First-principles data

Crystal, Symmetry, System, Theory, Remark, Result, experiment
Bi2Te3, I41md, -, r²SCAN, doubtful: it relaxed to a cell whose proportions differ from the given one's by over 8%, volume per atom 41.9 Å³ per atom, Bi2Te3 (R-3m): volume = 33.87 Å³/atom (diffraction)
Sr2Sc2O5, C2/m, -, r²SCAN, -, wavenumber of the lowest-lying optical phonon at the Brillouin zone centre (negative if imaginary) 102.7 cm⁻¹, -
La4Ga2Ge5, P2/m, -, r²SCAN, -, "Drude plasma energy ħΩ_p 2.90 eV; root mean square (RMS) electron velocity on the Fermi surface 4.88 ×10⁵ m/s; bulk resistivity × electron mean free path 30.8 ×10⁻¹⁶ Ω m²; lowest Drude plasma frequency 2.28 eV; ωp,max 3.81 eV; resistivity–mean free path product along the best axis 20.5 ×10⁻¹⁶ Ω m²", -
BaFeIrO6, P312, external pressure of 1.5 GPa, DFT-LDA, -, volume per atom 13.3 Å³ per atom, -
Nb2PdS6, C2/m, -, r2SCAN+rVV10, -, real part of the dielectric constant at a wavelength of 633 nm 13; imaginary relative permittivity (2nk) at 633 nm 6.6, -
Mg2Cd2ZnS5, R3m, -, HSE, -, theoretical direct band gap 2.325 eV, -
BaNbO3(100) [Pm-3m]/CdCN2(01-12) [R-3m] junction, -, -, r2SCAN+rVV10, this method failed a lab check: work of separation, work of separation W_sep 1.24 J/m^2, -
Zr2AgIn, I4/mmm, "Mg atom occupying an In lattice site, 1-in-8 replacement", r2SCAN+rVV10, -, substitution energy E_sub 1.16 eV, -
C2H7CeO8S, P-1, -, r2SCAN+rVV10 shifted to the HSE06 gap, -, direct absorption onset at α = 1 μm⁻¹ 7.30 eV; theoretical excess of the optical onset over the energy gap 2.81 eV; direct absorption onset at α = 10 μm⁻¹ 8.59 eV; direct absorption coefficient at 589 nm 0.00 per μm; ideal solar cell efficiency for a 0.5 μm thick absorber with direct absorption only 0.0 %, -
Zr4CoRu3, P4/mmm, -, r²SCAN, -, λ at the reflectance dip 460 nm; reflectivity at the dip wavelength 49 %, -
CH3NH3AsO2·H2O, P2_1, -, r2SCAN and r2SCAN+rVV10, signs depend on the cell's orientation, electronic contribution to the Pockels coefficient r22 -0.23 pm/V; electronic contribution to the Pockels coefficient r63 -0.12 pm/V; electronic contribution to the Pockels coefficient r43 -0.12 pm/V; electronic contribution to the Pockels coefficient r32 -0.14 pm/V; electronic contribution to the Pockels coefficient r52 -0.13 pm/V; electronic contribution to the Pockels coefficient r12 0.04 pm/V, -
Mn2Au3Al3, P6_3/mcm, -, r²SCAN, -, size of the spin moment per manganese atom with spin-orbit interaction included 4.00 μB; net μ_spin (SOC) 7.92 μB per formula unit, -
Y2Sc3In3N8, C2/m, "Ge atom occupying a N lattice site (site 3 of 5), 1-in-16 replacement", r²SCAN, -, total spin magnetic moment of the cell 1 μB; maximum local spin moment 0.331 μB, -
GaTe, R-3m, -, r2SCAN+rVV10, -, average phonon frequency of the Ga atoms 163 cm⁻¹; average phonon frequency of the Te atoms 106 cm⁻¹, -
K3Rh3NpS8, R-3m, -, r²SCAN, -, maximum integrated spin magnetization within an atomic sphere 2.87 μB, -
Ce2HfSe5, Pnma, -, r²SCAN, -, effective density of states at the valence band edge at 300 K 3.1e+20 cm^-3; valence-band separation Ev1 − Ev2 within the VBM spin channel 0.00 eV; energy distance to the opposite-spin VBM 0.37 eV, -
K6Co2O7, P2_1/c, -, r2SCAN+U, -, bulk elastic modulus 39 GPa, -
SrMn(PO4)2, P-3, -, r2SCAN+U, -, Sr RMS displacement per axis at 0 K 0.046 Å; Mn RMS displacement per axis at 0 K 0.035 Å; P RMS displacement per axis at 0 K 0.039 Å; O RMS displacement per axis at 0 K 0.058 Å, -
K2PbRh2O6, C2/m, -, r²SCAN, -, Vzz at the K nucleus -4.19 ×10²¹ V/m²; EFG asymmetry parameter η at the K site 0.16; unsigned quadrupole coupling constant (QCC) of K 6.11 MHz; highest-frequency K NQR line 3.07 MHz; Vzz at the Pb nucleus 25.1 ×10²¹ V/m²; EFG asymmetry parameter η at the Pb site 0.04, -
Ag2HgSnSeS3, Cm, p-type carriers, HSE06 + SOC, -, maximum PF/τ at 300 K with a Seebeck coefficient of at least 100 μV/K in magnitude 9.6 ×10¹⁰ W/(m K² s), -
KAg2SbS4, I-42m, -, r2SCAN+rVV10, -, area fraction of {001} facets in the Wulff shape 14.6 %, -
SnGe3, P-4m2, -, r²SCAN, -, ∂Pa/∂T at constant strain at 300 K 1.2 MPa/K; ∂Pb/∂T at constant strain at 300 K 1.2 MPa/K; c-axis thermal pressure coefficient at 300 K 1.2 MPa/K, -
TaAl7, Fm-3m, -, r²SCAN, -, ε2 at 0.5 eV excluding the intraband (Drude) term 253; ε2 at 0.75 eV excluding the intraband (Drude) term 195; ε2 at 1 eV excluding the intraband (Drude) term 71; ε2 at 1.25 eV excluding the intraband (Drude) term 36; ε2 at 1.5 eV excluding the intraband (Drude) term 28; ε2 at 2 eV excluding the intraband (Drude) term 20, -
ZrIr3(100) [Pm-3m]/TaN(100) [Fm-3m] junction, -, -, r2SCAN+rVV10, -, work of separation W_sep 4.50 J/m^2; shortest distance across the interface 2.38 Å; work function of ZrIr3 minus that of TaN 2.04 eV, -
YFe4In, F-43m, -, r²SCAN, -, magnetization M 1.66 μB per atom, -
Sr3BiN(110) [Pm-3m]/InGaSb2(100) [P-4m2] [zincblende (110)] junction, -, -, r2SCAN+rVV10, -, work of separation W_sep 0.731 J/m^2; shortest distance across the interface 2.14 Å; interface dipole potential -2.81 eV, -
BN(0001) [P6_3/mmc]/Cs2HgO2(001) [I4/mmm] junction, -, -, r2SCAN+rVV10, -, work of separation W_sep 0.254 J/m^2; shortest distance across the interface 3.41 Å; interface dipole potential 0.231 eV, -
Mg2Cd2TeSe3, Cm, -, WC, doubtful: it includes the strain energy of another functional's geometry, formation energy from the elements -0.79 eV atom⁻¹, -
Tl3PoF, Pm-3m, -, mBEEF, -, theoretical bandgap energy 0.00 eV, -
GaSbO4, I4_1md, -, r²SCAN, signs depend on the cell's orientation, piezo coefficient d15 -0.1 pC/N; piezo coefficient d31 0.0 pC/N; piezo coefficient d33 0.3 pC/N, -
Ba3MnNb2O9, P-3m1, -, r2SCAN+U, -, valence-band separation Ev1 − Ev2 within the VBM spin channel 0.02 eV, -
KLi2PaBr8, C2/m, -, r2SCAN+rVV10 shifted to the HSE06 gap, -, refractive index in the long-wavelength limit 1.82; clamped-ion dielectric permittivity ε(∞) 3.30; RI at 589 nm 1.89; birefringence in the long-wavelength limit 0.023; optical birefringence at 589 nm 0.022; direct absorption onset at α = 1 μm⁻¹ 2.93 eV, -